Computed values

In the lab, C6H10FNO4 (P-1) shows a volume of 9.07 Å³/atom (120 K, diffraction). C6H10FNO4 (P-1) was studied in r2SCAN+rVV10, where its volume equals 9 Å³ per atom.
Within r2SCAN, Ca2Ge4IrRh3 (P-4m2, #115) is found to have a volume of 18 Å³ per atom.
Within r2SCAN, Co2HfSi2 (I4/mmm, #139) (biaxial ε_∥ = +1.5%, (100) plane) is found to have a volume of 13 Å³ per atom.
As measured, Ca2N (R-3m) has a volume of 24.02 Å³/atom (298 K, diffraction). Within r2SCAN+rVV10, at 300 K with vibrations, Ca2N (R-3m) is found to have a volume of 24 Å³ per atom.
Experiment gives CaC2 (P-1) a volume of 16.32 Å³/atom (diffraction). calcium dicarbide-III was studied in r2SCAN, where its volume equals 16 Å³ per atom.
FeGa2MnNi4 (P4/mmm, #123) (under uniaxial strain of +1% in the [001] direction) was studied in HISS (remark: doubtful: it relaxed to a cell whose proportions differ from the given one's by over 8%), where its volume equals 12 Å³ per atom.
CrKSnTe3 (P21/m, #11) was studied in r2SCAN+rVV10, where its volume equals 32 Å³ per atom.
Co4RuWSi4 (Cmmm) was studied in r2SCAN, where its volume equals 12 Å³ per atom.
Within r2SCAN, F6PdSi (R-3, #148) is found to have a volume of 12 Å³ per atom.
KMg4Sb3 (P4/mmm) was studied in PBEsol, where its volume equals 30 Å³ per atom.
Within r2SCAN+rVV10, K2MnSnTe4 (I-42m, #121) is found to have a volume of 33 Å³ per atom.
Within r2SCAN, ordered Cd0.4Hg0.4Zn0.2Se (I-4m2, #119) (under uniaxial strain of -1% in the [001] direction) is found to have a volume of 28 Å³ per atom.
BaAu6Ge4 (P1) was studied in r2SCAN, where its volume equals 22 Å³ per atom.
MoSbSi (I4mm, #107) was studied in PBEsol, where its volume equals 17 Å³ per atom.
B4NP2Sb (P-4m2, #115) was studied in PBEsol, where its volume equals 11 Å³ per atom.
Within SevenNet-0 (machine-learned potential), Cd2Bi2O7 (C2/m) is found to have a volume of 18 Å³ per atom.